Simulation summary

monoclinic CoMg₅O₆(1 1 1) slab (No. 12), outermost layer Mg₂O₂, subsurface MgCoO₂ by r²SCAN+U => outer atoms move out from slab middle (O) 0.02 Å, outer atoms move out from slab middle (Mg) -0.08 Å
tetragonal SnAu₂Sr₅ (No. 140) by r2SCAN => net spin moment (with spin-orbit coupling) 0.25 μB per formula unit
tetragonal TlAc₂CaN (No. 123) by r²SCAN+rVV10 => electrons per atom (filled shells, Tl 6p) 2.4, band centre from the Fermi level (filled shells, Tl 6p) -1.04 eV, electrons per atom (filled shells, N 2p) 4.1, band centre from the Fermi level (filled shells, N 2p) -2.78 eV
tetragonal Al₂W₃TaTi₄ (No. 99) by MACE-MPA-0 (machine-learned potential) => volume 16 Å³ per atom
tetragonal Ca₂Ba₂SbAsO (No. 107) by r²SCAN+rVV10 => electron mass (in the ab plane) 0.16 m_e, electron mass (along c) 1.2 m_e
orthorhombic MnSrBaS₃ (No. 62) by r²SCAN+rVV10 => rms displacement at 298 K (Mn, a) 0.093 Å, rms displacement at 298 K (Mn, b) 0.095 Å, rms displacement at 298 K (Mn, c) 0.097 Å, rms displacement at 298 K (S, a) 0.097 Å, rms displacement at 298 K (S, b) 0.099 Å, rms displacement at 298 K (S, c) 0.099 Å
trigonal Al₄SrBaO₈ (No. 162) by PBEsol => bulk modulus 104 GPa
3R-copper(I) ferrite by r²SCAN+U => magnetisation 0.00 T, lead of parallel spins over the best other order -10 meV per magnetic atom [expt.: saturation moment per atom 1.25 μB (delafossite, rhombohedral, powder, in a saturating field, 8 K, pulsed-field magnetization)]
Pr2TiO5 (Pnma) by r2SCAN => mean electron mass 2.80 electron masses
V2Fe3Ge2 (R3m) by r2SCAN => largest shear thickness coupling k2 4.5 %, largest clamped film e31f 2.80 C/m², largest harvesting figure 11.1 GPa
m-hafnium dioxide, substitutional C on the O site complexed with F in an interstitial position by HSE06 (remark: C_O–F_i(+3) can rearrange into a lower defect; C_O–F_i can rearrange into a lower defect) => net spin moment (charge +3) 0 μB
tetragonal Lu₃O₄Br (No. 123) by r2SCAN (remark: doubtful: the cell is unstable against strain in DFT) => bulk modulus 67 GPa